Computed values

crystal  space group  case  measured  functional  result
NiCuAsO  P4/nmm, #129  in the unit cell of PdCuAsO  -  PBEsol+DMFT  Sommerfeld coefficient γ 9.436 mJ/(mol K²)
Ta2Rh3Pt4  C2/m, #12  -  -  r2SCAN  ΔE_hull 71 meV/atom; cohesive energy (E_coh) 6.71 eV per atom; density of states at the Fermi level 1.03 per eV per atom; bare Sommerfeld coefficient 21.87 mJ/(mol K²); ρ_calc 17.75 g/cc; E_form (SOC) -0.604 eV per atom
Ba5In5O12  P-1  -  -  r2SCAN  ΔE_hull 76 meV/atom; cohesive energy (E_coh) 4.78 eV per atom; density of states at the Fermi level 0.08 per eV per atom; bare Sommerfeld coefficient 4.0 mJ/(mol K²); ρ_calc 6.45 g/cc
Nb3Co4Zn  R-3m  on the lattice of Cr3Co4Zn  -  PBEsol+DMFT  Sommerfeld coefficient γ 24.472 mJ/(mol K²)
Ru2MnGe  Fm-3m, #225  -  -  r2SCAN  ΔE_hull 0.0 meV/atom; cohesive energy (E_coh) 5.28 eV per atom; density of states at the Fermi level 0.52 per eV per atom; bare Sommerfeld coefficient 4.96 mJ/(mol K²); ρ_calc 10.29 g/cc
K2Y4Cu4Se9  C2/m, #12  -  -  r2SCAN, harmonic  upper bound over lower bound of the lowest forbidden phonon frequency range (DFT-r2SCAN, 1 if there is none) 1; zero-point energy EZP from r2SCAN phonons 24.2 meV/atom; r2SCAN phonon entropy Sph(298 K) 743 J/(mol K)
AgMg2InS4  I-42m, #121  -  -  r2SCAN  S_vib(50 K) 36.8 J/(mol K); S_vib(100 K) 89.6 J/(mol K); S_vib(200 K) 182.4 J/(mol K); S_vib(298 K) 250.4 J/(mol K); S_vib(600 K) 382.4 J/(mol K); S_vib(1000 K) 482.4 J/(mol K)
Y3Ni2AuIn3  P-62m, #189  -  -  PBEsol+DMFT  Sommerfeld coefficient γ 14.958 mJ/(mol K²)
BaO2  Pnma  -  BaO2 (I4/mmm): standard entropy 22.62 cal/(mol K) (298 K)  r2SCAN  S_vib(50 K) 9.3 J/(mol K); S_vib(100 K) 30.0 J/(mol K); S_vib(200 K) 65.1 J/(mol K); S_vib(298 K) 89.4 J/(mol K); S_vib(600 K) 137.1 J/(mol K); S_vib(1000 K) 174.0 J/(mol K)
Ta2VCN2  Cm  -  -  PBEsol+DMFT  Sommerfeld coefficient γ 8.910 mJ/(mol K²)
BiAl(BO3)2  R-3, #148  -  -  r2SCAN, harmonic  upper bound over lower bound of the lowest forbidden phonon frequency range (DFT-r2SCAN, 1 if there is none) 1.1; zero-point energy EZP from r2SCAN phonons 100.0 meV/atom; r2SCAN phonon entropy Sph(298 K) 151 J/(mol K)
BaPd(PO4)2  R-3, #148  -  -  r2SCAN  S_vib(50 K) 17 J/(mol K); S_vib(100 K) 56 J/(mol K); S_vib(200 K) 139 J/(mol K); S_vib(298 K) 210 J/(mol K); S_vib(600 K) 372 J/(mol K); S_vib(1000 K) 512 J/(mol K)
SrCu2As2  P4/nmm  -  SrCu2As2 (I4/mmm): Sommerfeld coefficient 2.2 mJ/(mol K²) (below 3.5 K, by relaxation calorimetry, on a single crystal)  r2SCAN  ΔE_hull 0.0 meV/atom; cohesive energy (E_coh) 3.67 eV per atom; density of states at the Fermi level 0.33 per eV per atom; bare Sommerfeld coefficient 3.90 mJ/(mol K²); ρ_calc 6.51 g/cc
ordered InP0.8As0.2  Imm2, #44  -  -  PBEsol  lowest optical phonon frequency at Γ (imaginary shown as negative) 47.83 1/cm; mean linear expansion coefficient α at room temperature 4.015 ppm/K; Grüneisen coefficient at a temperature of 300 K 0.529; isobaric heat capacity Cp at room temperature 45.82 J/(mol K); absolute entropy at 298.15 K 68.04 J/(mol K)
CoZnSb6  C2/m, #12  -  -  r2SCAN+rVV10  ΔE_hull 111 meV/atom; cohesive energy (E_coh) 2.92 eV per atom; density of states at the Fermi level 0.37 per eV per atom; bare Sommerfeld coefficient 7.04 mJ/(mol K²); ρ_calc 6.99 g/cc; E_form (SOC) 0.015 eV per atom
Ni6SnSb  P-6m2, #187  1:1 superlattice  -  PBEsol+DMFT  Sommerfeld coefficient γ 16.808 mJ/(mol K²)